Simulation summary

Compound	Symmetry	System	Method	Remark	Result	measured
ZrSiC2	P3m1	-	DFT-PBEsol	-	formation energy 0.0 eV/atom	-
InAlO3	R-3	-	DFT-HSE06	-	computed minimum direct energy gap 4.54 eV	-
Ti4NiH5	Imm2	-	DFT-PBEsol	-	calculated density 4.85 g/cm^3; DOS at E_F 0.52 per eV per atom	-
Hf2CN	R-3m	-	DFT-r2SCAN	-	density of states within about 0.2 eV of the Fermi energy 0.218 states/eV per atom; average v_F 9.379 10⁵ m/s	-
w-BN	P6_3mc	-	PET-OMat-S (machine-learned potential)	-	cell volume per atom 6 Å^3/atom	BN (F-43m): volume = 5.91 Å³/atom (diffraction)
KNO2	P2_1/c	-	DFT-r2SCAN	-	stabilisation energy of the self-trapped hole relative to the delocalised hole 1.47 eV; depth of the in-gap state of the self-trapped hole 3.04 eV	-
Co7NiCu2	R-3m	-	DFT-r2SCAN	-	formation energy 0.0 eV/atom	-
B2 YZn	-	-	DFT-r2SCAN	-	computed bandgap energy 0.0 eV	band gap = 0 eV (a metal, no gap)
Sr2Mg2Zn	Immm	-	DFT-r2SCAN	-	flat-surface absorptance averaged over the solar spectrum 30 %; −ε′/ε″ (350 nm) 1.00; reflectance R at λ = 350 nm 57 %; visible light transmission (VLT) at 10 nm film thickness 41 %; difference in %R between polarizations (λ = 350 nm) 18 points; ratio of the two largest principal plasma energies (smaller/larger) 0.74	-
GaPH2Cl2	Imm2	-	DFT-HSE06	-	computed bandgap energy 4.3 eV	-
Co2GeSi	P2_1	(001) surface plane, 4.5 Å thick	DFT-PBEsol	-	computed bandgap energy 0.0 eV	-
KGa3	I-4m2	-	G0W0 with spin-orbit coupling	-	computed bandgap energy 0.6 eV	-
TlZrSe2	P6_3/mmc	-	DFT-r2SCAN	-	calculated density 7.09 g/cm^3; cohesive energy 4.39 eV/atom; DOS at E_F 0.59 per eV per atom	-
ScRu2Sb	Fm-3m	-	r²SCAN+rVV10	-	calculated density 9.68 g/cm^3; cohesive energy 5.77 eV/atom; DOS at E_F 0.039 per eV per atom	-
K2Mn4GeS3	Amm2	-	DFT-r2SCAN	-	maximum local moment m_max 3.87 μ_B; spontaneous magnetization 0.00 T; energy gain of the FM state over the most stable alternative spin configuration -470 meV per magnetic atom	-
CsSn	Cmcm	-	DFT-PBEsol	-	cell volume per atom 48 Å^3/atom	CsSn (I41/acd): volume = 45.51 Å³/atom (295 K, diffraction)
AgScTe2	R-3m	temperature: 600, bands: hse06, carriers: electrons, doping: 19	r²SCAN's bands fitted to HSE06's (with spin-orbit coupling)	-	band-gap energy of the bands employed, from HSE06 with spin-orbit coupling (SOC) 0.73 eV	-
LiCrF4	P3	-	r²SCAN+U	the magnetic order is undecided	maximum local moment m_max 2.39 μ_B; spontaneous magnetization 0.19 T; energy gain of the FM state over the most stable alternative spin configuration -10 meV per magnetic atom	-
SbONCl8	P1	-	r²SCAN+D4	-	computed bandgap energy 2.0 eV	-
NaAlTe2	I4/mcm	-	DFT-HSE06	-	computed bandgap energy 2.0 eV	-
PdPtGeSi	Pmc2_1	(1,1) superlattice	revPBE	-	density of states within about 0.4 eV of the Fermi energy 0.258 states/eV per atom	-
Ta2NbC3	P-3m1	(10-10) surface plane, 10.9 Å thick	DFT-PBEsol	-	surface energy 3.7 J m-2	-
α-LiFeO2-type LiInO2	-	-	DFT-PBEsol	-	unit cell dimension a 4.339 Å; unit cell dimension c 9.269 Å; calculated density 5.852 g/cm^3; avg. NN distance r_NN 2.174 Å; minimum first-shell coordination distance d_min of In 2.174 Å; maximum first-shell bond length around indium 2.179 Å	a = 4.316, c = 9.347 Å (tetragonal, α-LiFeO2 type, X-ray diffraction)
NaFeF3	Cmcm	-	DFT-r2SCAN	-	maximum local moment m_max 3.44 μ_B; spontaneous magnetization 0.00 T; energy gain of the FM state over the most stable alternative spin configuration -16 meV per magnetic atom	NaFeF3 (Pnma): ordered moment = 4.242 μB (for Fe, powder neutron diffraction)
WAlN2	P3m1	-	PET-OMat-S (machine-learned potential)	-	elastic stiffness constant C44 78.30 GPa; Hill-averaged Poisson ratio 0.334; v_L (polycrystal) 6.314 km/s; transverse sound velocity v_t of the polycrystalline aggregate 3.155 km/s; Debye temperature derived from elastic moduli 470.6 K	-
Rb2Au3Bi	R3m	-	r²SCAN+rVV10	-	formation energy -0.3 eV/atom	-
CoNiGa2	Fm-3m	ISPIN = 1	DFT-r2SCAN	-	formation energy -0.2 eV/atom	-
Li12Ba4La	P-6m2	-	DFT-r2SCAN	-	formation energy 0.1 eV/atom	-
rutile SnO2	-	(001) in-plane biaxial strain of +1.5%	rigid-ion Morse (force field)	-	E_strained − E_unstrained 6.708 meV/atom; mean in-plane stress σ_∥ (positive = tensile) 5.828 GPa	-
rock salt ZrC	-	(001) in-plane biaxial strain of +0.75%	BLYP	-	cell volume per atom 14 Å^3/atom	unstrained ZrC (Fm-3m): volume = 12.98 Å³/atom (298 K, diffraction)
HoZnPO	R-3m	-	DFT-PBE	-	cell volume per atom 16 Å^3/atom	-
Lu2CoHfO6	P2_1/c	-	r²SCAN+U	the magnetic order is undecided	maximum local moment m_max 2.60 μ_B; spontaneous magnetization 0.29 T; energy gain of the FM state over the most stable alternative spin configuration 0.0 meV per magnetic atom	-